First-principles data

Crystal, Symmetry, System, Theory, Remark, Atomic volume [Å³ per atom], expt.
cubic Laves phase YAl2, -, -, HSEsol, -, 19.9, -
CdS0.75Te0.25, P63mc, random alloy, r2SCAN+rVV10, -, 27.1, -
Mg2ZnCu3, No. 166, -, LAK, -, 15.1, -
La5PdSe8, No. 82, -, r2SCAN+rVV10, -, 26.0, -
Ca2TeSe, P4/mmm, -, r²SCAN, -, 27.2, -
ordered InBr0.5Cl0.5, No. 47, "SL with (m, n) = (3, 3)", GGA-PBEsol, -, 32.6, -
In2Al5As6P, No. 160, -, r²SCAN, -, 24.0, -
Fr4NaAg3S4, No. 12, at 2 GPa, PET-MAD-S 1.6 (machine-learned potential), -, 32.1, -
La2Ga3Ge, Pmm2, -, r²SCAN, -, 23.5, -
S, No. 14, (010) plane strained biaxially by +1%, PET-OMAD-S+D3(BJ) (machine-learned potential), doubtful: it relaxed to a cell whose proportions differ from the given one's by over 8%, 21.0, unstrained S (P21/c): volume = 24.41 Å³/atom (diffraction)
K3Na6As2P, Immm, +3% biaxial strain in the (010) plane, r²SCAN, -, 25.1, -
NaTiS2, No. 164, -, r2SCAN-L, -, 17.9, NaTiS2 (R-3m): volume = 17.87 Å³/atom (diffraction)
Zr3N2, No. 166, uniaxial [1-100] strain of +1.2%, PET-MAD-S 1.6 (machine-learned potential), -, 15.1, -
La3Rh2Au4, C2/m, -, r²SCAN, -, 23.2, -
CsMnOsO6, No. 162, -, GGA-PBEsol, -, 16.3, -
BaCa11, No. 191, -, r²SCAN, -, 45.5, -
PdPt2Zn, P4/mmm, -, r²SCAN, -, 14.6, -
In6TaVO8, Pmm2, -0.8% biaxial strain in the (001) plane, r²SCAN, -, 19.2, -
CuMoO2, R-3m, -, r2SCAN+U, -, 13.0, -
PtAuGa2, Pmc21, -, optPBE-vdW, -, 17.6, -
B27-TiB, -, uniaxial [100] strain of +4.5%, r2SCAN+rVV10, -, 10.9, unstrained TiB (Pnma): volume = 10.67 Å³/atom (diffraction)
Li3BiS4, No. 121, -, PET-MAD-S 1.6 (machine-learned potential), -, 22.5, -
ScSnTe3, No. 11, -, r2SCAN+rVV10, -, 31.7, -
RhNi2Ag3, No. 123, -, HISS, doubtful, 15.5, -